Compound; Space group; Case; Functional; Remark; Volume [Å³ per atom]; observed
BaGd₂MgO₅ (barium gadolinium magnesium oxide); Immm, No. 71; -; DFT-r2SCAN; -; 14; -
SrPb₃S₄ (strontium lead sulfide); Cmmm, No. 65; -; PET-OMat-S (machine-learned potential); -; 27; -
AgCdCl₃ (silver cadmium chloride); C2/m, No. 12; -; r2SCAN+rVV10; -; 24; -
BaCaTaNbO₆; F4̄3m, No. 216; +1% uniaxial strain along [001]; optB88-vdW; -; 14; -
C₁₁H₁₇CdCl₂N₃; P1̄, No. 2; -; r2SCAN+rVV10; -; 10; -
LiI2; P-1; -; SevenNet-l3i5 (machine-learned potential); -; 38; -
Na₅B₆C₂N₄; P3̄, No. 147; -; r2SCAN+rVV10; -; 18; -
Lu₂AlNbO₇ (lutetium aluminum niobium oxide); Cm, No. 8; -0.8% biaxial strain in the (001) plane; vdW-DF-cx; -; 14; -
CsYTe₂ (cesium yttrium telluride); R3̄m, No. 166; -; DFT-HSE06; -; 40; -
PrNiSb2; P4/nmm; -; DFT-r2SCAN; -; 24; -
Ta₂MoIr intermetallic; P4/mmm, No. 123; -; DFT-PBEsol; -; 16; -
TiMnIrZn intermetallic; F4̄3m, No. 216; -; DFT-r2SCAN; -; 14; -
AgNiCoO₄ (silver nickel cobalt oxide); Pna2₁, No. 33; -; HSEsol; -; 11; -
NpNi₂Si₂ (neptunium nickel silicide); I4/mmm, No. 139; -; DFT (LDA); not the ground state; 14; -
MgAu₂Zn₂Ga₂ intermetallic; C2/m, No. 12; -; DFT-r2SCAN; -; 17; -
Y₃Cu₃AlIn₂ intermetallic; Amm2, No. 38; Amm2 order with 33% unlike pairs; MACE-MPA-0 (machine-learned potential); -; 21; -
RhAl2Si2; C2/m; -; DFT-r2SCAN; -; 15; -
Tl₄InBr₃I₂; C2/m, No. 12; -; DFT (LDA); -; 36; -
BaCoO₂ (barium cobalt oxide); Cmme, No. 67; -0.75% biaxial strain in the (010) plane; SevenNet-0 (machine-learned potential); -; 16; unstrained BaCoO2 (P3121): volume = 16.62 Å³/atom (diffraction)
FePtGaO₆ (iron platinum gallium oxide); P3̄1c, No. 163; -; r2SCAN+U; -; 10; -
CuCrO2; Cmcm; at 4.5 GPa; DFT-PBEsol; -; 10; CuCrO2 (R-3m) at ambient pressure: volume = 10.91 Å³/atom (diffraction)
Ge; I4/mmm, No. 139; -; DFT-PBEsol; -; 24; Ge (Fd-3m): volume = 22.64 Å³/atom (298 K, diffraction)
Rh₂SiAs; Pmc2₁, No. 26; -; DFT-r2SCAN; -; 15; -
MgO; Fm-3m; -; DFT-HSE06; -; 9; volume = 9.34 Å³/atom (300 K, diffraction)
BaAc2GeSe2; P-3m1; -; r2SCAN+rVV10; -; 34; -
Ba₈Sr₂In intermetallic; P1̄, No. 2; -; DFT-r2SCAN; -; 58; -
K₄YNp₃O₁₂ (potassium yttrium neptunium oxide); C2/m, No. 12; -; r2SCAN+U; -; 16; -
BaCu₂NbN₃ (barium copper niobium nitride); P2₁/m, No. 11; no spin; DFT-r2SCAN; -; 14; -
Ba₂Si₅N₈; Pmn2₁, No. 31; -; DFT-r2SCAN; -; 13; -
indium beta-alumina (InAl₁₁O₁₇); -; +1% biaxial strain in the (10-10) plane; DFT-PBEsol; -; 11; -
AgBi₂Sb (silver bismuth antimonide); Pmmm, No. 47; -; DFT-r2SCAN; -; 29; -
double perovskite LiLa₂SbO₆; -; -; DFT-HSE06; -; 13; volume = 12.81 Å³/atom (diffraction)